DFT (LDA) predicts that D03 triiron aluminide (compare: structure) has a volume in LDA of 10.83 Å³ per atom, a formation energy in LDA of -0.095 eV per atom and a largest moment on an atom in LDA of 2.15 μB. In the lab, it shows a formation enthalpy of -78 kJ/mol (assessed experimental data).